DFT results

DFT-r2SCAN gives tetragonal Yb2BeSi2O7 in P-421m a calculated least direct gap of 0.07 eV and a calculated band gap with spin-orbit coupling of 0.00 eV.

r2SCAN+rVV10 predicts that monoclinic Cs3YSc2Te6 in C2/m has a calculated least direct gap of 1.80 eV and a calculated band gap with spin-orbit coupling of 0.95 eV.

DFT-HSE06 predicts that trigonal BiInWO6 in P-31c has a calculated least direct gap of 2.65 eV, a calculated band gap with spin-orbit coupling of 2.25 eV and a calculated least direct gap with spin-orbit coupling of 2.53 eV.

DFT-HSE06 gives triclinic UC10O2N2H10Cl4 in P-1 a calculated least direct gap of 3.55 eV, a calculated band gap with spin-orbit coupling of 3.45 eV and a calculated least direct gap with spin-orbit coupling of 3.50 eV.

DFT-HSE06 predicts that cubic Ba2HgSn in Fm-3m has a calculated least direct gap of 0.48 eV, a calculated band gap with spin-orbit coupling of 0.10 eV and a calculated least direct gap with spin-orbit coupling of 0.12 eV.

DFT-r2SCAN predicts that monoclinic YTiBO5 in C2/c has a calculated least direct gap of 3.21 eV.

DFT-HSE06 predicts that trigonal YScCF2 in P3m1 has a calculated least direct gap of 2.32 eV and a calculated band gap with spin-orbit coupling of 1.98 eV.

r2SCAN+rVV10 gives tetragonal CsRb3Te2 in P-4m2 a calculated least direct gap of 2.16 eV and a calculated band gap with spin-orbit coupling of 1.94 eV.

Experimentally, Cs2LiYBr6 (Fm-3m) has a band gap of 5.7 eV. DFT-HSE06 predicts that rhombohedral CLYB (Cs2LiYBr6) in R-3m has a calculated least direct gap of 5.29 eV and a calculated band gap with spin-orbit coupling of 5.23 eV.

DFT-HSE06 predicts that monoclinic PbCoTc2O8 in C2/m has a calculated least direct gap of 1.04 eV.

DFT-r2SCAN predicts that NaRhF5 in C2/c has a calculated least direct gap of 0.74 eV.

HLE17 gives orthorhombic KAg11V4O16 in Pbca (based on the r2SCAN crystal structure) a calculated least direct gap of 1.64 eV.

DFT-r2SCAN predicts that Tl3(B12H12)Cl in R-3m has a calculated least direct gap of 4.42 eV and a calculated band gap with spin-orbit coupling of 3.90 eV.

DFT-HSE06 predicts that K2NiF4-type calcium orthogermanate has a calculated least direct gap of 5.61 eV.

Experiment gives Bi2Ga4O9 (Pbam) a band gap of 2.75 eV (powder). DFT-HSE06 predicts that mullite-type Bi2Ga4O9 has a calculated least direct gap of 4.28 eV and a calculated band gap with spin-orbit coupling of 4.08 eV.

DFT-HSE06 predicts that tetragonal Cu2HgSiSe4 in I-42m has a calculated least direct gap of 0.93 eV, a calculated band gap with spin-orbit coupling of 0.87 eV and a calculated least direct gap with spin-orbit coupling of 0.87 eV.

optB86b-vdW gives monoclinic Ge2Se3 in P21/c a calculated least direct gap of 0.53 eV.

r2SCAN+U predicts that cubic Ra2CoReO6 in Fm-3m has a calculated least direct gap of 0.11 eV and a calculated band gap with spin-orbit coupling of 0.07 eV.

r2SCAN+rVV10 predicts that Ga2TaSe5 in P1 has a calculated least direct gap of 0.29 eV.

DFT-HSE06 gives orthorhombic MgZn2S3 in Cmc21 a calculated least direct gap of 3.83 eV.

r2SCAN+U gives NaMnAlF6 in P-31c a calculated least direct gap of 5.31 eV.

r2SCAN+rVV10 predicts that monoclinic Cs2Cd2SeS2 in C2/m has a calculated least direct gap of 1.36 eV.

DFT-HSE06 predicts that Pa3IBr7 in P3m1 has a calculated least direct gap of 0.98 eV.

DFT-HSE06 predicts that FrAl(NH2)4 in P4/n has a calculated least direct gap of 4.69 eV, a calculated band gap with spin-orbit coupling of 4.61 eV and a calculated least direct gap with spin-orbit coupling of 4.70 eV.

DFT-r2SCAN predicts that CuInPuS3 in Cmcm has a calculated least direct gap of 0.50 eV.

DFT-HSE06 predicts that orthorhombic arsenic(III) chloride (AsCl3) in P212121 has a calculated least direct gap of 5.26 eV and a calculated band gap with spin-orbit coupling of 4.88 eV.

DFT-HSE06 predicts that monoclinic Mn6O7F5 in Cm has a calculated least direct gap of 3.00 eV.

DFT-HSE06 predicts that K2Fe(SO4)2·6H2O in P21/c has a calculated least direct gap of 4.34 eV.

DFT-HSE06 gives monoclinic AlRuO4 in P2/c a calculated least direct gap of 1.97 eV.

DFT-HSE06 predicts that double perovskite Ba2TbOsO6 (remark: 4f levels left out) has a calculated least direct gap of 2.15 eV.

DFT-HSE06 gives cubic BFN (Ba2FeNbO6) in Fm-3m a calculated least direct gap of 3.37 eV.

DFT-HSE06 gives trigonal SrAl2C2 in P-3m1 a calculated least direct gap of 2.14 eV and a calculated band gap with spin-orbit coupling of 1.12 eV.